Formula & Space group & Case & Theory & Result & measured \\
\hline
Tl$_5$Ce$_2$Br$_{12}$ & C2/m & - & r2SCAN+U & valence band edge splitting ΔE$_v$ between spin channels 0.68 eV; opposite-spin conduction band edge above the CBM 1.51 eV & - \\
lanthanum cuprate & Cmce & - & r2SCAN+U & volume per atom 13.7 Å^3/atom & volume 13.58 Å³/atom (diffraction) \\
SnTe$_5$ & P2/m & - & r2SCAN+rVV10 & tellurium 5p band centre (filled states only, Fermi level at zero) -3.02 eV & - \\
chalcopyrite CuInTe$_2$(110) with a skutterudite CoSb$_3$(110) overlayer & - & - & r2SCAN+rVV10 & shortest interatomic distance across the interface 2.47 Å & - \\
FePd3 & R-3m & - & r2SCAN+rVV10 & magnetic moment per atom 1.02 μB/atom & FePd3 (Pm-3m): saturation moment per atom 1.147 μB (experimental moment per unit cell) \\
ordered Mg$_{0.75}$Zn$_{0.25}$O & Pmm2 & at 12 GPa & LC-ωPBE & calculated energy gap 9.04 eV & - \\
BaSrZnAs$_2$ & Cmc2$_1$ & - & r2SCAN+rVV10 & 4p-projected electron count per As site in the occupied bands 4.8; occupied As 4p band center relative to the valence band maximum -1.69 eV & - \\
ordered Cd$_{0.5}$Zn$_{0.5}$Se & I$\bar{4}$2d & - & HSE06 & calculated widest DOS gap near the Fermi level E$_F$ 1.823 eV; calculated energy gap between occupied and unoccupied states 1.823 eV & Cd0.5Zn0.5Se (alloy, F-43m): band gap 2.1 eV (experimental value quoted from Adachi's 2009 compilation) \\